[r2SCAN+rVV10] CuO (P4/nmm): volume = 11.4 Å³ per atom [measured: CuO (C2/c): volume = 10.13 Å³/atom (diffraction)]
[r2SCAN] SrZr2O5 (P-3): volume = 13.8 Å³ per atom
[r2SCAN] MgNiPt6 (P4/mmm, #123): volume = 14.7 Å³ per atom
[MACE-MPA-0 (machine-learned potential)] Zn6Te5Se (I222): volume = 25.7 Å³ per atom
[rVV10] C8H32B6CrO2 (P21/c, #14), at 6 GPa (remark: not the ground state; doubtful: the run may have ended in a false, metastable or unconverged electronic or spin state): volume = 6.5 Å³ per atom [measured: C8H32B6CrO2 (P21/c) at ambient pressure: volume = 8.84 Å³/atom (193 K, diffraction)]
[WC] SrCF (C2/m, #12): volume = 17.2 Å³ per atom
[r2SCAN] GeSi5 (Imm2), at 2 GPa: volume = 20.1 Å³ per atom
[r2SCAN] BaPt2Au (P63/mmc, #194): volume = 25.4 Å³ per atom
[optB86b-vdW] TiS2 (P42/mnm, #136), at 6 GPa: volume = 18.3 Å³ per atom [measured: TiS2 (C2/m) at ambient pressure: volume = 39.12 Å³/atom (diffraction)]
[HSE06] SrMnBi2 (I-4m2), at 6 GPa: volume = 27.0 Å³ per atom [measured: SrMnBi2 (I4/mmm) at ambient pressure: volume = 30.32 Å³/atom (diffraction)]
[HISS] Cd2Mg3S2Te3 (R3m, #160), +1% biaxial strain in the (0001) plane: volume = 30.1 Å³ per atom
[LDA] AgCuZnSiTe4 (I-4, #82): volume = 27.1 Å³ per atom
[r2SCAN] T′-Pr2CuO4: volume = 14.0 Å³ per atom [measured: volume = 13.69 Å³/atom (diffraction)]
[PET-OMat-S (machine-learned potential)] Ni2Cu4Al9 (P-3m1), at 5 GPa: volume = 13.9 Å³ per atom
[PET-MAD-S 1.6 (machine-learned potential)] CaAg2SnSe4 (I-4, #82): volume = 29.6 Å³ per atom
[r2SCAN+rVV10] K3InPu2S6 (C2/m, #12): volume = 25.9 Å³ per atom
[SCAN] orthorhombic PrScO3: volume = 13.0 Å³ per atom [measured: volume = 13.01 Å³/atom (298 K, diffraction)]
[r2SCAN] Ag5In2Ga2 (C2/m, #12): volume = 19.1 Å³ per atom
[PBEsol] GeSiO4 (Fdd2, #43), +3% uniaxial strain along [001]: volume = 15.2 Å³ per atom
[r2SCAN] Cs2KZnF6 (Fm-3m): volume = 18.2 Å³ per atom
[vdW-DF-C09] C34H42N6NiS4 (P-1, #2), at 3 GPa (remark: doubtful: the cell isn't fully relaxed): volume = 8.1 Å³ per atom [measured: C34H42N6NiS4 (P-1) at ambient pressure: volume = 10.96 Å³/atom (296 K, diffraction)]
[r2SCAN+rVV10] Ag3Co (I4/mmm, #139) (remark: not the ground state): volume = 15.8 Å³ per atom
[r2SCAN] Fe4Zn3 (I4/mmm, #139) (remark: doubtful): volume = 12.7 Å³ per atom
[HSE06] VRu (Cmmm, #65): volume = 13.2 Å³ per atom [measured: VRu (Pm-3m): volume = 13.37 Å³/atom (diffraction)]
[r2SCAN+rVV10] AlCrSe3 (Cmc21, #36): volume = 22.4 Å³ per atom
[r2SCAN+D3(BJ)] LaIBr2 (Cmc21, #36), +1% uniaxial strain along [100]: volume = 34.8 Å³ per atom
[r2SCAN] Ta12NbO33 (C2, #5): volume = 13.8 Å³ per atom
[r2SCAN] Cu5ZnSb (P4/mmm, #123): volume = 14.2 Å³ per atom
[vdW-DF2] CdSnSe2 (P4/mmm): volume = 28.8 Å³ per atom
[r2SCAN] La3Pt2 (R-3, #148): volume = 27.9 Å³ per atom
[r2SCAN+rVV10] Cu2WSe4 (I-42m): volume = 23.5 Å³ per atom
[PBEsol] Ta3W2Nb (P4/mmm, #123): volume = 16.9 Å³ per atom